Simulation summary

SiSeS [C2/m], holes by HSE06 with spin–orbit coupling => S (300 K, doping 1e+18 cm⁻³) 613 μV K⁻¹, S (300 K, doping 1e+19 cm⁻³) 416 μV K⁻¹, S (300 K, doping 1e+20 cm⁻³) 224 μV K⁻¹, S (300 K, doping 1e+21 cm⁻³) 69 μV K⁻¹
Sn2TiO4 [P42/mbc], In substituting for Sn by HSE06 => charge-state transition level (1+/0) referenced to the VBM 0.82 eV, donor ionization energy (1+/0) 1.14 eV, acceptor ionization energy (0/1-) 0.86 eV, charge-state transition level (0/1-) under the CBM 1.10 eV
ZnRu2W [Fm-3m] by LDA => mean density of states in a window of roughly ±0.2 eV centred on EF 0.164 states/eV per atom, mean Fermi speed 5.065 10⁵ m/s
Mn3PbGe2 [P6/mmm] by LDA => atomic volume 15.2 Å³ per atom
ruthenium tetracarbonyl [Ibam], O vacancy, site 8j at 0.09 0.4 0 by HSE06 => acceptor ionization energy (0/1-) 1.23 eV, charge-state transition level (0/1-) under the CBM 1.88 eV, charge-state transition level (1-/2-) referenced to the VBM 1.80 eV, charge-state transition level (1-/2-) under the CBM 1.31 eV
LaMg2NbN4 [Pmn21], O on N's site, site 4b at 0.22 0.66 0.61, in the growth that favours it most by r²SCAN with HSE06 band edges (remark: further charges may be stable) => midgap formation energy 0.31 eV
Pd8SnBi2 [C2/m] by r2SCAN => elastic stiffness constant C44 39.3 GPa, elastic stiffness constant C55 19.1 GPa, elastic stiffness constant C66 37.2 GPa, elastic stiffness constant C15 -3.9 GPa, elastic stiffness constant C25 -2.6 GPa, elastic stiffness constant C35 13.9 GPa
silicon phosphide [R-3m] by evGW@r²SCAN => calculated electronic band gap 1.21 eV; vs measured: SiP (Cmc21): band gap = 1.71 eV
Nb2CaO4 [Pmm2], temperature: 300 by Boltzmann equation in PET-MAD, on a structure that the potential relaxed and DFT didn't => coherence (tunnelling) conductivity normalised to total κL at 300 K (BTE, MLIP force constants) 0.41 %, four-phonon scattering fraction for heat-carrying phonons at 300 K (BTE, MLIP) 2.2 %, MFP below which phonons contribute 50% of κ_lat at 300 K (ML potential, BTE) 54.4 nm, BTE-calculated a-axis lattice thermal conductivity κL at T = 300 K using a machine learning potential (MLP) 39.07 W/mK, κph,b (300 K, MLIP + BTE) 9.66 W/mK, lattice thermal conductivity along the c axis at 300 K (BTE, MLIP) 27.75 W/mK
ordered Ba0.5Sr0.25Ca0.25S [P2/m], +0.75% uniaxial strain along [100] by HSE06 => lowest optical phonon frequency at Γ (imaginary shown as negative) 69.13 cm⁻¹
Ta6Nb5Au [Immm] by r2SCAN => nearest-neighbour Ta–Nb distance 2.78 Å, nearest-neighbour Ta–Au distance 2.87 Å
SnNiLiO4 [Imma] by HSE06 => calculated electronic band gap 2.05 eV
Ga2Ru2Mg [P4/mbm] by r2SCAN => unscreened plasma frequency 1.83 eV, square root of the mean-square Fermi velocity 3.41 ×10⁵ m/s, figure of merit ρ0λ 51.0 ×10⁻¹⁶ Ω m², minimum plasma frequency 1.80 eV, largest principal value of ωp 1.90 eV, best-axis ρλ 44.4 ×10⁻¹⁶ Ω m²
ZnTi6As2 [P-62m] by r2SCAN => principal EFG component Vzz at the Zn site -1.80 ×10²¹ V/m², EFG asymmetry (Zn) 0.00, magnitude of CQ(Zn) 5.32 MHz, position of the highest-frequency peak in the zinc NQR spectrum 1.60 MHz, principal EFG component Vzz at the As site 3.31 ×10²¹ V/m², EFG asymmetry (As) 0.00
Nb6AgNaO16 [C2] by PBEsol => total (electronic + ionic) dielectric constant 29.1
SnGaDy (001) surface [Cmcm] by r2SCAN => γ_surf 0.80 J m⁻²